Simulation summary

formula  symmetry  case  theory  remark  calculated band gap [eV]  lab value
ZnxCd1−xS (x = 0.636)  F-43m, No. 216  randomly mixed alloy  HSE06  -  2.76  -
Mg2STe  P3m1, No. 156  -  MVS  -  2.69  -
In2YKI2Cl4  P1, No. 1  -  r²SCAN  -  3.42  -
PtFeO4  I4_1md, No. 109  -  r2SCAN+U  -  0.00  -
CoAsO2Cl  P2_1/m, No. 11  -  r2SCAN+U  -  2.78  -
NiCrO4·H2O  C2/c, No. 15  -  HSE06  -  3.31  -
1T-cobalt ditelluride  -  -  PBEsol  -  0.00  CoTe2 (Pnnm): band gap 0 eV (a metal, no gap)
ZrMo2O8 (zirconium(IV) molybdate)  C2/m, No. 12  -  HSE06  -  4.28  -
Au4ZrHfMg2  P4/mmm, No. 123  on the lattice of Mg2HfZrRh4  HSE06  -  0.00  -
LiBiMo2O8  I-4  -  HSE06  -  3.54  -
SnBeTe2  I-42d, No. 122  -  HSE06+D3  -  0.23  -
Nb2SrTl2O7  C2/m, No. 12  -  HSE06  -  2.47  -
Ti2ZrS  Cmc2_1, No. 36  -  r²SCAN  -  0.00  -
HoLiS2  R-3m, No. 166  -  GW (G₀W₀@r2SCAN)  4f levels left out  3.62  -
C13H14Cl2CoN2  Imm2, No. 44  -  HSE06  -  3.57  -
ScLuSe2O6F2  Pm, No. 6  -  r2SCAN+D3(BJ)-ATM  -  4.21  -
AuS  C2/c  -  r²SCAN  -  0.00  -
TiSrBaO4  I4mm, No. 107  -  HSE06  -  3.44  -
NiPdRu2SiGe3  Cm, No. 8  -  PBEsol  -  0.00  -
Cu6GaO8Cl  Fm-3m  -  HSE06  -  0.61  -
Pt2HfSe5Te  P3m1, No. 156  -1.6% biaxial strain in the (0001) plane  r2SCAN+D3(BJ)  -  0.24  -
SnPdNa2F8  P-1, No. 2  -  HSE06  -  3.63  -
Eu3OsO7  Cmcm  -  r²SCAN  -  0.00  -
C12H12ClN3O5  P-1, No. 2  -  r2SCAN+rVV10  -  2.11  -
TaOAt2  C2/m, No. 12  -  r2SCAN+rVV10  -  0.92  -
AgLu23SrBa11O48  Pm, No. 6  -  HSE06  -  1.58  -
CuNi5P  P4/mmm, No. 123  -  PBEsol  -  0.00  -
HfNi2Si2  I4/mmm  +1% uniaxial strain along [110]  HSE06  -  0.00  -
TlBiF6  R-3, No. 148  -1.2% biaxial strain in the (10-10) plane  HSE06  -  3.67  -
Ba3Si6O7C2N8  P1, No. 1  -  PBE0  -  6.35  -
HgK2O2  I4/mmm, No. 139  -  r²SCAN  -  2.49  -
RhIr2V  P4/mmm, No. 123  +2% biaxial strain in the (110) plane  HSE06  -  0.00  -